DFT results

At the N12 level, PdPt₃Zn₄ (P4/mmm, tetragonal) (cell parameters taken from PdAu₃Zn₄) shows a calculated band gap of 0.00 eV.

At the r2SCAN level, wurtzite MgS (P63mc) (remark: signs depend on the cell's orientation) shows an ions' part of the Pockels coefficient (r33) of 1.44 pm/V, an ions' part of the Pockels coefficient (r13) of -0.51 pm/V and an ions' part of the Pockels coefficient (r51) of -0.44 pm/V.

At the DD-RSH-CAM level, a barium substitutional on silicon (Ba(Si)) in alpha-Si₃N₄ (P31c, trigonal) (Wyck. 6c, x/a = 0.08, y/b = 0.51, z/c = 0) shows a zero phonon line (electron capture at charge -1) of 3.60 eV, a relaxation energy (electron capture at charge -1) of 1.06 eV, a mean phonon energy (electron capture at charge -1) of 89 meV, a lower bound on the Huang Rhys factor (electron capture at charge -1) of 11.9, a classical barrier to nonradiative capture (electron capture at charge -1) of 1.51 eV and an emission peak if radiative (electron capture at charge -1) of 2.54 eV.

According to r2SCAN+rVV10, GaAlBr₄ (Pnna, orthorhombic) has a hole mass (along c) of 2.6 m_e, a hole mass (along a) of 3.3 m_e and a hole mass (along b) of 6.0 m_e.

At the r2SCAN+U+rVV10 level, K₅VI₈ (Cmmm, orthorhombic) shows a field gradient Vzz (V) of -8.20 ×10²¹ V/m², a field gradient's asymmetry (V) of 0.03, a quadrupole coupling size (V) of 10.3 MHz and a highest NQR line (V) of 2.21 MHz.

At the r2SCAN level, CaCu₂BS₄ (I4̄2m, tetragonal) shows a mean Bader basin volume (Ca) of 13.1 Å³, a mean Bader basin volume (Cu) of 13.2 Å³, a mean Bader basin volume (B) of 3.5 Å³ and a mean Bader basin volume (S) of 22.6 Å³.

Experimentally, SiO2 (P42/mnm) has a highest zone-centre phonon of 966.2 cm⁻¹ (Raman). At the r2SCAN+D3(BJ) level, SiO₂ (I4̄2d, tetragonal) (remark: without LO-TO splitting) shows a highest zone-center phonon of 1121 cm-1.

At the HSE06 level, a tungsten substitutional on zirconium (W(Zr)) in melt-quenched amorphous ZrSiO (atomic ratio Zr:Si:O = 16.7:16.7:66.7) (remark: this method failed its lab check; a learned potential made the glass) shows a standard deviation over sites of the transition level above valence band (+2/+1) of 0.43 eV, a standard deviation over sites of the transition level above valence band (+1/0) of 0.23 eV and a standard deviation over sites of the transition level above valence band (0/-1) of 0.38 eV.

According to PBEsol+DMFT, HfNi₂Si₂ (I4/mmm, tetragonal) (+0.75% uniaxial deformation along [100]) has a largest lasting moment of a d shell in the paramagnet of 0.058 μB, a largest instantaneous moment of a d shell of 0.963 μB and a mass enhancement of the quasiparticles of 1.135.

At the r2SCAN+U level, CsCrF₄ (P6̄2m, hexagonal) shows a density of 4.18 g/cm³ and an energy above competing phases of -23 meV/atom.

According to HSE06, ZnGeAsP (Cc) has a formation energy of -0.25 eV/atom.

According to r2SCAN, MgZn₂S₃ (P4̄m2, tetragonal) (remark: without LO-TO splitting) has a highest zone-center phonon of 413 cm-1.

At the r2SCAN+rVV10 level, PaSiBr (R3̄m, rhombohedral) shows a magnetisation of 0.17 T and a spin polarisation at Fermi level of 30 %.

At the r2SCAN level, LaSc₃ (P6̄m2, hexagonal) shows a resistivity times mean free path along worst axis of 65.5 ×10⁻¹⁶ Ω m².

At the r2SCAN level, IrPt₃B₂ (C2/m, monoclinic) shows an elastic constant (C46) of -64.7 GPa.

At the r2SCAN level, Pb₂HgS₂Cl₂ (C2/m, monoclinic) shows a calculated smallest direct gap of 2.720 eV.

According to r2SCAN+rVV10, BaBeBr4 (Pnna) has a distance to the next valence band of 0.00 eV.

At the PBEsol level, BaPbSn₂F₈ (Imm2, orthorhombic) shows a mean electronic relative permittivity of 3.159 and a long-wavelength refractive index (mean over directions) of 1.777.

At the r2SCAN level, the (311̄) surface of Sr₂PdIrO₆ (C2/m, monoclinic) (outermost layer O, subsurface O, O and Sr₂PdIr, from the bulk band edges) shows a surface ionization energy of 5.16 eV.

At the r2SCAN level, Au₂InBi (Pm, monoclinic) shows a plasma frequency of 6.83 eV, a rms Fermi velocity of 10.4 ×10⁵ m/s, a resistivity times mean free path of 11.7 ×10⁻¹⁶ Ω m², a lowest plasma frequency of 6.11 eV, a highest plasma frequency of 7.35 eV and a resistivity times mean free path along best axis of 10.7 ×10⁻¹⁶ Ω m².

At the r2SCAN level, FrK₂Ho(PO₄)₂ (P3̄m1, trigonal) shows a volume of 15.9 Å³/atom.

At the r2SCAN level, EuH2 (P63/mmc) shows an interband onset of 0.44 eV, a sunlight absorbed by an opaque piece of 75 %, a daylight through a 10 nm film of 73 %, a width of hyperbolic range of 0.00 eV and a mean interband ε2 from 800 to 2500 nm of 6.8.

At the r2SCAN level, L12 Ni₃Pt (Pm3̄m, cubic) shows a density of 12.96 g/cm³, an energy above competing phases of -10 meV/atom, a cohesive energy of 5.00 eV/atom and a states at Fermi level of 1.29 per eV per atom.

According to r2SCAN+rVV10, the (001) surface of HgAu2GeTe2Se2 (C2) (remark: about 0.5 eV more on a face of like energy) has a surface semilocal electron affinity of 4.14 eV and a surface semilocal ionisation energy of 5.28 eV.